monoclinic K$_2$IrH$_7$ in C2/c
functional: r2SCAN
energy above hull (E$_{hull}$): 40 meV per atom
atomization energy per atom: 2.88 eV atom⁻¹
mass per unit volume: 3.38 g cm⁻³
energy of formation including the spin-orbit interaction: -0.366 eV atom⁻¹

rhombohedral Zr$_3$TaC$_2$N$_2$ in R-3m, biaxial ε$_∥$ = +1%, (0001) plane
functional: r2SCAN
perpendicular strain ε$_⊥$ along the (0001) normal: -0.678 %

orthorhombic Sc$_6$ZnGa$_5$ in Cmmm
functional: r2SCAN
bare conduction-electron plasma energy E$_p$: 3.30 eV
minimum unscreened ħω_p over polarizations: 3.06 eV
first (lowest) plasmon energy: 14.20 eV
α$_s$ (opaque sample): 43 %
fraction of daylight transmitted by a 10-nm-thick film: 19 %
spectral width of the indefinite-permittivity range: 0.00 eV

orthorhombic Y$_3$RhZn$_2$ in Cmmm
functional: r2SCAN
⟨q$_{Bader}$⟩(Y): 1.53 e
⟨q$_{Bader}$⟩(Rh): -2.03 e
⟨q$_{Bader}$⟩(Zn): -1.28 e

Ba₄AuTe₃ in Pmmm, no. 47
functional: r2SCAN+rVV10
DOS at E$_F$ with SOC: 0.51 per eV per atom

tetragonal SrPd$_3$P in P4mm
functional: r2SCAN
Sr-site V$_{zz}$: -0.76 ×10²¹ V/m²
η of the EFG at Sr: 0.00
size of the Sr NMR quadrupolar coupling C$_Q$: 5.59 MHz
maximum strontium nuclear quadrupole resonance (NQR) frequency: 0.931 MHz
P-site V$_{zz}$: -1.39 ×10²¹ V/m²
η of the EFG at P: 0.00

Ba3P2S8 in P21/c
functional: r2SCAN+rVV10 shifted to the HSE06 gap
n(0): 2.22
ion-clamped dielectric constant: 4.94
n at 589 nm: 2.31
optical birefringence (λ → ∞): 0.027
589 nm birefringence: 0.033
Abbe number: 19

tetragonal Sr$_2$ScNi$_3$As$_4$ in P-4m2
functional: r2SCAN
reflectance dip wavelength: 520 nm
reflectivity at the dip: 34 %

cubic Nb$_6$NiPt in Pm-3
functional: HSE06
Hill-averaged Poisson ratio: 0.301
polycrystalline longitudinal sound velocity: 5.810 km/s
shear sound speed (polycrystalline): 3.099 km/s
Debye characteristic temperature from elastic data: 403.7 K

monoclinic Sr$_2$AgBiO$_6$ in P2$_1$/c
functional: r2SCAN
second-order elastic constant C$_{11}$: 145 GPa
second-order elastic constant C$_{12}$: 95.8 GPa
second-order elastic constant C$_{13}$: 78.2 GPa
second-order elastic constant C$_{22}$: 178 GPa
second-order elastic constant C$_{23}$: 65.3 GPa
second-order elastic constant C$_{33}$: 79.3 GPa

tetragonal TaP in I4$_1$md, biaxial ε$_∥$ = +1.5%, (100) plane
functional: HISS
calculated E$_g$: 0.0 eV
expt.: unstrained TaP (I41md): band gap = 0 eV (metallic, no gap)

tetragonal Sc$_2$RuAu (100) surface in P4/mmm, terminated by half a layer of Sc over RuAu
functional: r2SCAN
E$_{vac}$ − E$_F$: 3.2 eV

tetragonal Pt$_2$VAl in P4/mmm
functional: r2SCAN
average imaginary part of the interband relative permittivity (800–2500 nm): 31

pyrite-type ZnO$_2$, valence-band holes
functional: HSE06+SOC
Seebeck coefficient (1e+18 cm⁻³ doping, 300 K): 626 uV/K
Seebeck coefficient (1e+19 cm⁻³ doping, 300 K): 429 uV/K
Seebeck coefficient (1e+20 cm⁻³ doping, 300 K): 238 uV/K
Seebeck coefficient (1e+21 cm⁻³ doping, 300 K): 84 uV/K

cubic BaAgGa in P2$_1$3
functional: r2SCAN
√⟨v_F²⟩: 3.51 10⁵ m/s
ω$_p$,a: 1.59 eV
plasma frequency ω$_p$ along b: 1.59 eV
plasma frequency ω$_p$ along c: 1.59 eV

orthorhombic RbC$_2$N$_2$I$_3$ in Pmmn
functional: r2SCAN+rVV10
energy above hull (E$_{hull}$): 452 meV per atom
atomization energy per atom: 3.79 eV atom⁻¹
mass per unit volume: 3.72 g cm⁻³
energy of formation including the spin-orbit interaction: -0.005 eV atom⁻¹

Ba2ScZrS6 in P21/c
functional: r2SCAN+rVV10
Ba-site V$_{zz}$: 3.92 ×10²¹ V/m²
η of the EFG at Ba: 0.54
size of the Ba NMR quadrupolar coupling C$_Q$: 22.3 MHz
maximum barium nuclear quadrupole resonance (NQR) frequency: 11.7 MHz
Sc-site V$_{zz}$: -0.08 ×10²¹ V/m²
η of the EFG at Sc: 0.58

cubic U$_3$Ni$_3$Sn$_4$ in I-43d
functional: r2SCAN
bare conduction-electron plasma energy E$_p$: 1.24 eV
first (lowest) plasmon energy: 14.73 eV
α$_s$ (opaque sample): 47 %
fraction of daylight transmitted by a 10-nm-thick film: 28 %
average imaginary part of the interband relative permittivity (800–2500 nm): 37

AgAlTeSe in Cc
functional: r2SCAN and r2SCAN+rVV10
remark: signs depend on the cell's orientation
r42 (electronic contribution): -2.21 pm/V
r51 (electronic contribution): 2.09 pm/V
r23 (electronic contribution): -2.13 pm/V
r13 (electronic contribution): 2.02 pm/V
r53 (electronic contribution): 0.93 pm/V
r11 (electronic contribution): 0.67 pm/V

monoclinic NbP$_2$ in C2/m, negative charge carriers (e⁻)
functional: r2SCAN+SOC
remark: The undoped crystal's own electrons and holes change the coefficient by 10 μV/K or more up to 10²⁰ per cm³ at 300 K, up to 10²⁰ at 600 K and up to 10²⁰ at 900 K, and the second set's often at heavier doping and lower temperature too. Those values, of which some even have their sign reversed, hang on the overlap, and on giving electrons and holes the same relaxation time. r2SCAN can close a real gap. HSE06 gives these bands no gap
maximum PF/τ at 300 K: 8.7 ×10¹⁰ W/(m K² s)
maximum PF/τ at 600 K: 24 ×10¹⁰ W/(m K² s)
maximum PF/τ at 900 K: 36 ×10¹⁰ W/(m K² s)

In3AsSe3 in Cm
functional: r2SCAN+SOC
remark: The undoped crystal's own electrons and holes change the coefficient by 10 μV/K or more up to 10¹⁸ per cm³ at 600 K and up to 10¹⁹ at 900 K, and the second set's often at heavier doping and lower temperature too. Those values, of which some even have their sign reversed, hang on the gap, and on giving electrons and holes the same relaxation time. r2SCAN usually makes a gap too narrow. HSE06 gives these bands a gap of 0.91 eV
intrinsic electrical conductivity in the most conductive direction divided by the relaxation time at 300 K: 0.00043 ×10¹⁸ per Ω m s
intrinsic electrical conductivity in the most conductive direction divided by the relaxation time at 600 K: 0.099 ×10¹⁸ per Ω m s
intrinsic electrical conductivity in the most conductive direction divided by the relaxation time at 900 K: 0.69 ×10¹⁸ per Ω m s
undoped σ/τ along the second-best conducting axis at 300 K: 0.00027 ×10¹⁸ per Ω m s
undoped σ/τ along the second-best conducting axis at 600 K: 0.065 ×10¹⁸ per Ω m s
undoped σ/τ along the second-best conducting axis at 900 K: 0.46 ×10¹⁸ per Ω m s

LiNpCl5 in C2/c, 237Np Mössbauer spectrum
functional: r2SCAN
Np isomer shift δ (vs. NpAl$_2$): -3 mm/s

tetragonal Sr$_4$PBiO in I4mm
functional: PBEsol
average volume per atom: 29 A^3/atom

Cr2UTcO8 in Cmmm
functional: r2SCAN+U
Cr-site V$_{zz}$: 2.18 ×10²¹ V/m²
η of the EFG at Cr: 0.79
size of the Cr NMR quadrupolar coupling C$_Q$: 7.92 MHz
maximum chromium nuclear quadrupole resonance (NQR) frequency: 4.36 MHz
Tc-site V$_{zz}$: -11.4 ×10²¹ V/m²
η of the EFG at Tc: 0.58